{"compound": "Cr2 F6 K1", "space_group": "P-1", "method": "PET-OMat, harmonic (on a structure that the potential relaxed and DFT didn't)", "ratio of the lowest phonon gap's upper edge to its lower (1 if there is no gap) by a learned potential": 1, "zero-point energy by a learned potential [meV per atom]": 48.1, "vibrational entropy at 298 K by a learned potential [J/(mol K)]": 245.7, "harmonic heat capacity at 298 K by a learned potential [J/(mol K)]": 191.7}
{"compound": "TcSi", "space_group": "P213", "method": "PET-OMAD-S (machine-learned potential)", "lowest optical phonon at the zone centre (negative if imaginary) [cm⁻¹]": 127.1, "mean linear thermal expansion coefficient at 300 K [10⁻⁶/K]": 6.966, "mean Grüneisen parameter at 300 K": 1.744, "heat capacity at constant pressure at 300 K [J/(mol K)]": 44.10, "entropy at 298.15 K [J/(mol K)]": 47.94}
{"compound": "Ni2 P2 Zr1", "space_group": "I4/mmm", "method": "PBEsol, harmonic", "top of the phonon spectrum by PBEsol [cm⁻¹]": 455, "most imaginary phonon (negative, or 0 if there is none) by PBEsol [cm⁻¹]": 0, "lowest optical phonon at Γ (negative if imaginary) by PBEsol [cm⁻¹]": 159, "harmonic heat capacity at 298 K by PBEsol [J/(mol K)]": 110.0}
{"compound": "Ca1 Pb1 Sr1", "space_group": "Pnma", "system": "element: Sr", "method": "r²SCAN, harmonic", "ratio of the lowest phonon gap's upper edge to its lower (1 if there is no gap) by r2SCAN": 1.26, "zero-point energy by r2SCAN [meV per atom]": 18.9, "vibrational entropy at 298 K by r2SCAN [J/(mol K)]": 137.7, "mean frequency of Sr's vibrations by r2SCAN [cm⁻¹]": 86, "mean force constant of Sr by r2SCAN [N/m]": 42, "root-mean-square displacement of Sr along one axis at 0 K by r2SCAN [Å]": 0.0498}
{"compound": "Ag1 Mo6 S8", "space_group": "R-3", "method": "PBEsol with the coupling to phonons", "Sommerfeld coefficient γ [mJ/(mol K²)]": 29.72, "measured": "Sommerfeld coefficient 41 mJ/(mol K²) (Chevrel phase, single crystal, normal state at 60 kOe, extrapolated to 0 K, thermal relaxation calorimetry)"}
{"compound": "ordered AlAs0.75Sb0.25", "space_group": "P3m1", "method": "PET-OMAD-S (machine-learned potential)", "lowest optical phonon at the zone centre (negative if imaginary) [cm⁻¹]": 46.02, "mean linear thermal expansion coefficient at 300 K [10⁻⁶/K]": 3.742, "thermal expansion coefficient across the c axis at 300 K [10⁻⁶/K]": 1.779, "thermal expansion coefficient along the c axis at 300 K [10⁻⁶/K]": 7.670, "mean Grüneisen parameter at 300 K": 0.455, "heat capacity at constant pressure at 300 K [J/(mol K)]": 44.82}
{"compound": "Cr1 F6 K2 Li1", "space_group": "Fm-3m", "method": "PBEsol, harmonic", "top of the phonon spectrum by PBEsol [cm⁻¹]": 590, "most imaginary phonon (negative, or 0 if there is none) by PBEsol [cm⁻¹]": 0, "lowest optical phonon at Γ (negative if imaginary) by PBEsol [cm⁻¹]": 88, "harmonic heat capacity at 298 K by PBEsol [J/(mol K)]": 216}
{"compound": "LiH3SeO5", "space_group": "P1", "method": "a learned potential, harmonic, on a structure that the potential relaxed and DFT didn't", "ratio of the lowest phonon gap's upper edge to its lower (1 if there is no gap) by a learned potential": 1.04, "zero-point energy by a learned potential [meV per atom]": 149.4, "vibrational entropy at 298 K by a learned potential [J/(mol K)]": 148}
{"compound": "Ra2SrF6", "space_group": "I4/mmm", "method": "PBEsol, harmonic", "ratio of the lowest phonon gap's upper edge to its lower (1 if there is no gap) by PBEsol": 1.07, "zero-point energy by PBEsol [meV per atom]": 32.5, "vibrational entropy at 298 K by PBEsol [J/(mol K)]": 298.8}
{"compound": "Ir2 O9 Sr3", "space_group": "P1", "method": "PET-OMat, harmonic, on a structure that the potential relaxed and DFT didn't", "ratio of the lowest phonon gap's upper edge to its lower (1 if there is no gap) by a learned potential": 1.36, "zero-point energy by a learned potential [meV per atom]": 54.6, "vibrational entropy at 298 K by a learned potential [J/(mol K)]": 351}
{"compound": "RbLiSe", "space_group": "P4/nmm", "method": "PBEsol", "lowest optical phonon at the zone centre (negative if imaginary) [cm⁻¹]": 68.27, "mean linear thermal expansion coefficient at 300 K [10⁻⁶/K]": 28.59, "thermal expansion coefficient across the c axis at 300 K [10⁻⁶/K]": 29.78, "thermal expansion coefficient along the c axis at 300 K [10⁻⁶/K]": 26.21, "mean Grüneisen parameter at 300 K": 1.354, "heat capacity at constant pressure at 300 K [J/(mol K)]": 72.51}
{"compound": "Mg1 Pb2 S2 Se1", "space_group": "P-3m1", "method": "PBEsol", "lowest optical phonon at the zone centre (negative if imaginary) [cm⁻¹]": 50.30, "mean linear thermal expansion coefficient at 300 K [10⁻⁶/K]": 18.17, "thermal expansion coefficient across the c axis at 300 K [10⁻⁶/K]": 15.59, "thermal expansion coefficient along the c axis at 300 K [10⁻⁶/K]": 23.33, "mean Grüneisen parameter at 300 K": 2.032, "heat capacity at constant pressure at 300 K [J/(mol K)]": 148.86}
{"compound": "monoclinic LiMnO2", "space_group": "C2/m", "method": "a learned potential, quasi-harmonic to first order, at constant pressure, on a structure that the potential relaxed and DFT didn't", "heat capacity at constant pressure at 300 K by a learned potential [J/(mol K)]": 79.2}
{"compound": "fcc Rh", "method": "PBEsol", "mean linear thermal expansion coefficient at 300 K [10⁻⁶/K]": 7.694, "mean Grüneisen parameter at 300 K": 2.294, "heat capacity at constant pressure at 300 K [J/(mol K)]": 24.68, "entropy at 298.15 K [J/(mol K)]": 30.68, "measured": "linear thermal expansion coefficient 8.3 10⁻⁶/K (mean coefficient), Grüneisen parameter 2.26, heat capacity 25.4 J/(mol K) (283 to 373 K, mean over the range), standard entropy 32 J/(mol K) (298 K)"}
{"compound": "rock-salt PbTe", "space_group": "Fm-3m", "method": "PBE", "mean linear thermal expansion coefficient at 300 K [10⁻⁶/K]": 23.19, "mean Grüneisen parameter at 300 K": 2.371, "heat capacity at constant pressure at 300 K [J/(mol K)]": 51.88, "entropy at 298.15 K [J/(mol K)]": 111.96, "measured": "linear thermal expansion coefficient 19.8 10⁻⁶/K (cubic, 300 K), Grüneisen parameter 2.03 (rocksalt, X-ray diffraction), heat capacity 50.6 J/(mol K) (cubic, 298 K), standard entropy 110 J/(mol K) (298 K)"}
{"compound": "La2 S2 Se1", "space_group": "Pnma", "method": "a learned potential, harmonic, on a structure that the potential relaxed and DFT didn't", "ratio of the lowest phonon gap's upper edge to its lower (1 if there is no gap) by a learned potential": 1, "zero-point energy by a learned potential [meV per atom]": 29.6, "vibrational entropy at 298 K by a learned potential [J/(mol K)]": 173.5}
{"compound": "B1 Be1 Nb1", "space_group": "P-6m2", "method": "PBEsol, quasi-harmonic to first order, at constant pressure, with the electrons' part, if any", "heat capacity at constant pressure at 300 K by PBEsol [J/(mol K)]": 48.9}
{"compound": "CoAlSi", "space_group": "Pnma", "method": "a learned potential, harmonic, on a structure that the potential relaxed and DFT didn't", "ratio of the lowest phonon gap's upper edge to its lower (1 if there is no gap) by a learned potential": 1.03, "zero-point energy by a learned potential [meV per atom]": 53.4, "vibrational entropy at 298 K by a learned potential [J/(mol K)]": 62.4}
{"compound": "w-BN", "space_group": "P63mc", "method": "PBEsol", "mean linear thermal expansion coefficient at 300 K [10⁻⁶/K]": 1.588, "mean Grüneisen parameter at 300 K": 0.799, "heat capacity at constant pressure at 300 K [J/(mol K)]": 16.404, "entropy at 298.15 K [J/(mol K)]": 6.770, "measured": "linear thermal expansion coefficient 2.7 10⁻⁶/K (wurtzite, 296 K), heat capacity 16.51 J/(mol K) (w-BN (wurtzite), 300 K); BN (phase not stated): standard entropy 14.81 J/(mol K) (298.15 K)"}
{"compound": "B2 N1 P1", "space_group": "P-4m2", "method": "PET-OMAD-S (machine-learned potential)", "entropy at 298.15 K [J/(mol K)]": 32.008}
{"compound": "Ba3 Ge1 Hf3 S10", "space_group": "P-1", "method": "a learned potential, harmonic, on a structure that the potential relaxed and DFT didn't", "ratio of the lowest phonon gap's upper edge to its lower (1 if there is no gap) by a learned potential": 1.03, "zero-point energy by a learned potential [meV per atom]": 32.0, "vibrational entropy at 298 K by a learned potential [J/(mol K)]": 605}
{"compound": "Ir2 Se3 Sn1", "space_group": "Pm", "system": "element: Sn", "method": "a learned potential, harmonic, on a structure that the potential relaxed and DFT didn't", "ratio of the lowest phonon gap's upper edge to its lower (1 if there is no gap) by a learned potential": 1, "zero-point energy by a learned potential [meV per atom]": 32.1, "vibrational entropy at 298 K by a learned potential [J/(mol K)]": 194.4, "mean frequency of Sn's vibrations by a learned potential [cm⁻¹]": 158, "root-mean-square displacement of Sn along one axis at 298 K by a learned potential [Å]": 0.070}
{"compound": "YAu2Si2", "space_group": "I4/mmm", "method": "PBEsol, quasi-harmonic to first order, at constant pressure", "heat capacity at constant pressure at 300 K by PBEsol [J/(mol K)]": 119.5}
{"compound": "Pd1 Sb1 Zr1", "space_group": "P6_3mc", "system": "element: Sb", "method": "PBEsol, harmonic", "ratio of the lowest phonon gap's upper edge to its lower (1 if there is no gap) by PBEsol": 1, "zero-point energy by PBEsol [meV per atom]": 23.9, "vibrational entropy at 298 K by PBEsol [J/(mol K)]": 118.2, "mean frequency of Sb's vibrations by PBEsol [cm⁻¹]": 136, "mean force constant of Sb by PBEsol [N/m]": 152, "root-mean-square displacement of Sb along one axis at 0 K by PBEsol [Å]": 0.0355}
{"compound": "Ba1 Nb1 O6 Ta1", "space_group": "P3", "method": "PBEsol, quasi-harmonic to first order, at constant pressure, with the electrons' part, if any", "heat capacity at constant pressure at 300 K by PBEsol [J/(mol K)]": 172.8}
{"compound": "RbZnIn2P3", "space_group": "P42/mmc", "system": "element: Rb", "method": "harmonic phonons (PBEsol, with r²SCAN's Born charges)", "ratio of the lowest phonon gap's upper edge to its lower (1 if there is no gap) by PBEsol": 1.1, "zero-point energy by PBEsol [meV per atom]": 30.9, "vibrational entropy at 298 K by PBEsol [J/(mol K)]": 270.2, "harmonic heat capacity at 298 K by PBEsol [J/(mol K)]": 162.4, "mean frequency of Rb's vibrations by PBEsol [cm⁻¹]": 37, "mean force constant of Rb by PBEsol [N/m]": 8}
{"compound": "NaAlSi", "space_group": "P4/nmm", "system": "at 4 GPa", "method": "PET-OMAD-S (machine-learned potential)", "entropy at 298.15 K [J/(mol K)]": 77.43}
{"compound": "hcp Mg", "method": "LDA", "lowest optical phonon at the zone centre (negative if imaginary) [cm⁻¹]": 130.4, "mean linear thermal expansion coefficient at 300 K [10⁻⁶/K]": 23.25, "thermal expansion coefficient across the c axis at 300 K [10⁻⁶/K]": 22.36, "thermal expansion coefficient along the c axis at 300 K [10⁻⁶/K]": 25.04, "mean Grüneisen parameter at 300 K": 1.529, "heat capacity at constant pressure at 300 K [J/(mol K)]": 24.47, "measured": "linear thermal expansion coefficient 24.8 10⁻⁶/K (polycrystal, 298 K, CRC Handbook value), linear thermal expansion coefficient 26.1 10⁻⁶/K (hcp, single crystal, in the basal plane, 293 to 373 K, direct dilatometry), linear thermal expansion coefficient 26.4 10⁻⁶/K (hcp, single crystal, along c, 293 to 373 K), Grüneisen parameter 1.46 (at normal volume (V/V0 = 1)), heat capacity 25.4 J/(mol K) (hcp, 298 K)"}
{"compound": "Bi1 Hg1 Tl3", "space_group": "I4mm", "method": "PBEsol, harmonic", "ratio of the lowest phonon gap's upper edge to its lower (1 if there is no gap) by PBEsol": 1, "zero-point energy by PBEsol [meV per atom]": 8.7, "vibrational entropy at 298 K by PBEsol [J/(mol K)]": 322.5}
{"compound": "Al1 Na1 Se4 Si1", "space_group": "I222", "system": "element: Na", "method": "a learned potential, harmonic, on a structure that the potential relaxed and DFT didn't", "ratio of the lowest phonon gap's upper edge to its lower (1 if there is no gap) by a learned potential": 1.04, "zero-point energy by a learned potential [meV per atom]": 36.2, "vibrational entropy at 298 K by a learned potential [J/(mol K)]": 247.1, "mean frequency of Na's vibrations by a learned potential [cm⁻¹]": 94, "root-mean-square displacement of Na along one axis at 298 K by a learned potential [Å]": 0.262}
{"compound": "CsCl-type PdCu", "method": "PBEsol", "mean linear thermal expansion coefficient at 300 K [10⁻⁶/K]": 12.04, "mean Grüneisen parameter at 300 K": 2.174, "heat capacity at constant pressure at 300 K [J/(mol K)]": 49.30, "entropy at 298.15 K [J/(mol K)]": 68.94}
{"compound": "Ca1 Ga1 Ge1 H1", "space_group": "P3m1", "method": "PBEsol", "entropy at 298.15 K [J/(mol K)]": 107.44}